Within DFT (r2SCAN), Cu₂ZnO₄ (I4₁/amd) (temp. 600 K) is found to have a lattice thermal conductivity within one 100 nm grain (a) of 12 W/(m K), a lattice thermal conductivity within one 100 nm grain (b) of 12 W/(m K) and a lattice thermal conductivity within one 100 nm grain (c) of 2.0 W/(m K). Within DFT (r2SCAN), Yb₅Ru₁₉P₁₂ (P6̄2m) is found to have a sizes of spin moments (with spin-orbit coupling, Yb) of 0.26 μB and a net spin moment (with spin-orbit coupling) of 1.91 μB per formula unit. Cs₂NaGeSb₂ (Ibam) was studied in r²SCAN+rVV10, where its field gradient Vzz (Sb) equals -28.0 ×10²¹ V/m², its field gradient's asymmetry (Sb) equals 0.49, its quadrupole coupling size (Sb) equals 368 MHz and its highest NQR line (Sb) equals 106 MHz. Ge₇Si (R3m) was studied in mBEEF (remark: doubtful: it includes the strain energy of another functional's geometry), where its formation energy equals 0.02 eV/atom. CaFeTeO₆ (P3̄1c) was studied in r²SCAN+U, where its bulk over shear modulus equals 2.11, its longitudinal sound speed equals 6.12 km/s, its transverse sound speed equals 3.30 km/s, its mean sound speed equals 3.68 km/s, its Debye temperature equals 470 K and its minimum lattice thermal conductivity equals 1.3 W/(m K). Ba₂Zn₇Al (P4̄m2) was studied in SevenNet-0 (machine-learned potential), where its elastic constant C44 equals 14.08 GPa, its Poisson's ratio (Hill average) equals 0.370, its longitudinal speed of sound in a polycrystal equals 2.999 km/s, its transverse speed of sound in a polycrystal equals 1.364 km/s and its elastic Debye temperature equals 161.9 K. Fe24AsS23 (P4mm) was studied in derived from a Pourbaix diagram (r²SCAN, with tabulated energies of ions and oxides), where its largest driving force per Fe atom to decompose in water at pH 0 from −0.2 to 0.2 V equals 0.88 eV. Within r²SCAN+rVV10, TcH3C2O2Cl2 (P-1) is found to have a highest mode slope of 7.3 cm-1/GPa, a highest mode Gruneisen parameter of 0.03, a least Gruneisen parameter of modes from 50 cm-1 of -0.01 and a bulk modulus of 13 GPa. Within DFT (r2SCAN), TiZn₆ (R3̄m) is found to have a shear modulus of 44.3 GPa, a Young's modulus of 115 GPa, a Poisson ratio of 0.30, a density of 6.90 g/cm³, a hydrostatic bulk modulus of 94.1 GPa and a universal anisotropy index of 1.3. Within DFT (r2SCAN), Gd2Ru2O7 (Fd-3m) is found to have a formation energy of -2.40 eV/atom. Within DFT (LDA), Ga₄SnSb₂Te (Fmm2) (Fmm2 ordering) (remark: doubtful: it includes the strain energy of another functional's geometry) is found to have an energy relative to the I-42m order of 13.34 meV/atom. Sc₃TiTa₃N₈ (R3̄m) was studied in DFT (r2SCAN), where its daylight through a 10 nm film equals 70 %, its width of hyperbolic range equals 0.00 eV and its mean interband ε2 from 800 to 2500 nm equals 14. Ba2SrSb2 (P21/c) was studied in r²SCAN+rVV10, where its bulk modulus equals 26 GPa. ScZrAg₂ (P4mm) was studied in DFT (r2SCAN), where its interband ε2 (0.5 eV) equals 33, its interband ε2 (0.75 eV) equals 38, its interband ε2 (1 eV) equals 30, its interband ε2 (1.25 eV) equals 31, its interband ε2 (1.5 eV) equals 24 and its interband ε2 (2 eV) equals 23. Within r²SCAN+rVV10 and r²SCAN, CuInTeS (Cc) (remark: signs depend on the cell's orientation) is found to have a piezoelectric strain coefficient (d31) of 2.3 pC/N, a piezoelectric strain coefficient (d32) of -2.6 pC/N, a piezoelectric strain coefficient (d33) of 0.3 pC/N and a piezoelectric strain coefficient (d35) of -0.4 pC/N. Sr₂UVS₆ (P1̄) was studied in DFT (r2SCAN), where its electrons per atom (filled shells, U 6d) equals 2.8, its electrons per atom (filled shells, U 5f) equals 2.9, its band centre from the valence band top (filled shells, U 5f) equals -1.29 eV, its electrons per atom (filled shells, V 3d) equals 3.6, its band centre from the valence band top (filled shells, V 3d) equals -2.15 eV and its electrons per atom (filled shells, S 3p) equals 4.8.